{"formula": "SnGeO₄", "sg": "#109", "xc": "HSE06 hybrid DFT", "theoretical band-gap energy [eV]": 3.1}
{"formula": "Ag3SbS3", "sg": "P21/c", "xc": "HSE06 hybrid DFT", "theoretical band-gap energy [eV]": 2.3, "expt.": "Ag3SbS3 (pyrargyrite, R3c): band gap 1.8 eV"}
{"formula": "C6H4BrN3", "sg": "Fdd2", "xc": "r²SCAN+D3(BJ)", "theoretical band-gap energy [eV]": 3.2}
{"formula": "VMnTl₂F₆", "sg": "#225", "xc": "r²SCAN+U", "theoretical band-gap energy [eV]": 1.4}
{"formula": "Hf₃Sr₂O₈", "sg": "#12", "case": "P = 4.5 GPa", "xc": "evGW@r²SCAN", "theoretical band-gap energy [eV]": 7.2}
{"formula": "Pb₂SeTe", "sg": "#31", "xc": "GW (G0W0@HSE06)", "theoretical band-gap energy [eV]": 1.0, "expt.": "PbSe0.5Te0.5 (alloy, Fm-3m): band gap 0.3 eV (300 K, optical gap)"}
{"formula": "TaSn₃TeSe₇", "sg": "#6", "xc": "HSE06+D3(BJ)", "theoretical band-gap energy [eV]": 0.0}
{"formula": "Ca3LaGa2", "sg": "Pmc21", "xc": "r2SCAN meta-GGA", "theoretical band-gap energy [eV]": 0.0}
{"formula": "C₆H₁₆Cl₂N₂", "sg": "#14", "xc": "r²SCAN+rVV10", "theoretical band-gap energy [eV]": 6.0}
{"formula": "CoTe₂I", "sg": "#2", "xc": "HSE06 hybrid DFT", "theoretical band-gap energy [eV]": 0.0}
{"formula": "Nb₂TaN₅", "sg": "#36", "xc": "PBE0+SOC", "theoretical band-gap energy [eV]": 2.6}
{"formula": "ErKTe₂", "sg": "#166", "xc": "HSE06 hybrid DFT", "remark": "4f levels left out", "theoretical band-gap energy [eV]": 1.9}
{"formula": "monoclinic tungsten diphosphide", "case": "+3% biaxial strain parallel to (100), zero out-of-plane strain", "xc": "HSE06 hybrid DFT", "theoretical band-gap energy [eV]": 0.0, "expt.": "unstrained WP2 (Cmc21): band gap 0 eV (a metal, no gap)"}
{"formula": "Mn₃Ge", "sg": "#223", "case": "fixed Mo₃Ge cell", "xc": "rev-vdW-DF2", "theoretical band-gap energy [eV]": 0.0, "expt.": "unstrained Mn3Ge (phase not stated): band gap 0 eV (a metal, no gap)"}
{"formula": "CrB-type yttrium monosilicide", "case": "-3% uniaxial deformation along [010]", "xc": "HSE06 hybrid DFT", "theoretical band-gap energy [eV]": 0.0, "expt.": "unstrained YSi (Cmcm): band gap 0 eV (metallic, no gap)"}
{"formula": "CsRbSe₂H₂", "sg": "#87", "xc": "HSE06 hybrid DFT", "theoretical band-gap energy [eV]": 3.9}
{"formula": "NaAtBr2", "sg": "R-3m", "xc": "HSE06 hybrid DFT", "theoretical band-gap energy [eV]": 1.7}
{"formula": "Zr5Se8", "sg": "Cm", "xc": "HSE06 hybrid DFT", "theoretical band-gap energy [eV]": 0.0}
{"formula": "Ba3As2S8", "sg": "P-3m1", "case": "-1.5% biaxial strain in the (0001) plane", "xc": "DD-r²SCANH", "theoretical band-gap energy [eV]": 2.6}
{"formula": "(101̄0)-oriented Bi₂AsTe surface", "sg": "#166", "case": "7.8 Å thick film", "xc": "HSE06 hybrid DFT", "theoretical band-gap energy [eV]": 0.0}
{"formula": "Cs2TlCu2F7", "sg": "I4/mmm", "xc": "HSE06 hybrid DFT", "theoretical band-gap energy [eV]": 2.9}
{"formula": "C₅H₈N₂", "sg": "#14", "xc": "r²SCAN+rVV10", "theoretical band-gap energy [eV]": 4.8}
{"formula": "Y4Mg3In", "sg": "R-3m", "xc": "r2SCAN meta-GGA", "theoretical band-gap energy [eV]": 0.0}
{"formula": "Ge₂SiS₆", "sg": "#72", "xc": "r2SCAN meta-GGA", "theoretical band-gap energy [eV]": 2.0}